Simulation summary

Calculations on SrCd2P2 (space group P-3m1) with PET-OMat-S (machine-learned potential) yield a formation energy from the elements of -0.60 eV atom⁻¹.
With DFT-PBEsol, we obtain for Ga3N2As (space group I-4m2) a calculated bandgap energy of 0.00 eV.
Calculations on GaCl3 (space group R-3c) with rev-vdW-DF2 yield a theoretical density of 3.45 g/cm³ and an energy relative to competing phases of 116 meV per atom. In the lab, GaCl3 (phase not stated) shows a density of 2.47 g/cm³ (solid).
With DFT-PBEsol, we obtain for hexagonal close-packed Lu ((0001) plane strained biaxially by +3%) a basal-plane resistivity scaling figure of merit (ρ_0λ) of 14.45 10⁻¹⁶ Ω m², a c-axis resistivity scaling figure of merit (ρ_0λ) of 6.020 10⁻¹⁶ Ω m², a strain energy of 16.74 meV per atom and an average in-plane normal stress (+ tensile, − compressive) of 3.192 GPa.
Calculations on antiperovskite Sr3SbN (space group Pm-3m) (temperature: 300, bands: hse06, carriers: holes, doping: 19) with phonons at Γ and the response to a field (r²SCAN+rVV10) yield a static dielectric constant ε_s (AMSET input) of 27.4 and an effective energy of the polar optical phonons of 31 meV.
With PBE (216 sites) and PyCCE, we obtain for the NV⁻ center in 3C-SiC with 1.1% ¹³C and 0.5% ²⁹Si a Fermi contact interaction for carbon-13 at C1 of 53.0 MHz, a nuclear spin memories per defect of 0.196 and an effective transverse relaxation time T_2* of 4.42 µs.
With DFT-PBEsol, we obtain for C54-TiSi2 a DOS near E_F (about ±0.2 eV) of 0.363 states/eV per atom, a Drude plasma energy ħω_p averaged over directions of 5.140 eV and a ρ × λ (directional average) of 12.24 10⁻¹⁶ Ω m². Experimentally, it has a plasma energy of 4.2 eV (Drude fit to optical constants).
With DFT-r2SCAN, we obtain for the (101) face of PtIrSi3 (space group Pnma) a surface energy γ of 1.71 J m-2.
With r²SCAN+U, we obtain for CeTlCs2I6 (space group Fm-3m) a volume per atom of 54.2 Å3/atom.
With DFT-r2SCAN, we obtain for Ce2RhIn8 (space group P4/mmm) a theoretical density of 8.02 g/cm³, an energy relative to competing phases of -12 meV per atom, a cohesion energy of 3.53 eV atom⁻¹ and a N(E_F) of 0.51 per eV per atom.
Calculations on TiSnSr2O6 (space group I4/m) with DFT-PBEsol yield a total (electronic + ionic) dielectric constant of 30.8.
With PBE force theorem, we obtain for Fe2MnCl7 (space group P-1) (transition: Curie) a force-theorem Weiss temperature of -629 K.
Calculations on InSmSe2 (space group R-3m) with r²SCAN+rVV10 (remark: 4f moments left out) yield a total magnetic moment per atom of 0.00 μ_B/atom.
With a learned potential, quasi-harmonic to first order, on a structure that the potential relaxed and DFT didn't, we obtain for Tb3Ba3B5O15 (space group P63mc) an orientationally averaged coefficient of linear thermal expansion α at 300 K from a machine-learned interatomic potential of 9.8 ×10⁻⁶ K⁻¹, a MLIP-predicted mean CLTE, 300 K to 1000 K of 10.9 ×10⁻⁶ K⁻¹, a thermodynamic Grüneisen parameter at 300 K computed with a machine-learned interatomic potential of 1.50, a (∂P/∂T)_V at 300 K from a machine-learned interatomic potential of 3.31 MPa/K, an axial thermal expansivity along a at T = 300 K using a machine-learned force field of 6.0 ×10⁻⁶ K⁻¹ and a b-axis CTE at 300 K (ML potential) of 6.0 ×10⁻⁶ K⁻¹.
Calculations on AlCsSe2 (space group C2/c) with DFT-HSE06 yield a calculated minimum direct energy gap of 3.92 eV.
With DFT-r2SCAN, we obtain for a (110) slab of GaZnNi2 (thickness t ≈ 8 Å) a vacuum work function of 4.81 eV.